First-principles data

1. fluorite-type SrCl2 (Fm-3m): DFT-r2SCAN volume per atom 29 Å³/atom [measured: volume 28.30 Å³/atom (diffraction)]
2. γ-molybdenum monocarbide, at 5 GPa: DFT-r2SCAN resistivity–mean free path product in the basal plane 15.95 10⁻¹⁶ Ω m², out-of-plane (c-axis) ρλ product 19.83 10⁻¹⁶ Ω m²
3. Ca4TeS3 (Pm-3m, #221): DFT-PBE mean high-frequency relative permittivity 5.452, static refractive index n(0) averaged over directions 2.335, birefringence (ne − no) 0.000
4. CsPdF6 (R-3, #148): DFT-r2SCAN volume per atom 17 Å³/atom
5. Pu3Ru2In (P4/mmm, #123): DFT-PBE maximum on-site magnetic moment 5.28 Bohr magnetons, magnetisation μ0M 1.28 T, magnitude of the spin polarisation P at the Fermi energy 82 %, energy by which FM order is favored over the best competing order 0.0 meV per magnetic atom
6. Mn3O4 (Cmcm): DFT-r2SCAN ΔHf -2.0 eV/atom [measured: Mn3O4 (spinel): formation enthalpy -1388 kJ/mol]
7. Bi2PtTe2Se3 (R-3m), temperature: 300: Boltzmann equation in PET-MAD (on a structure that the potential relaxed and DFT didn't) directionally averaged lattice contribution to the thermal conductivity at 300 K (MLFF + BTE) 4.40 W/mK, orientation-averaged phonon thermal conductivity at 300 K excluding phonon-isotope scattering (BTE with MLIP force constants) 4.50 W/mK, mean relative phonon linewidth at 300 K (BTE, machine-learning potential) 2.7 %, Λ at κ_cum/κL = 0.5 (MLP-based phonon BTE, 300 K) 49.5 nm
8. tungsten dichloride dioxide (Cc, #9): r²SCAN+rVV10 calculated band gap Eg 2.4 eV [measured: band gap 2.8 eV (UV-vis diffuse reflectance)]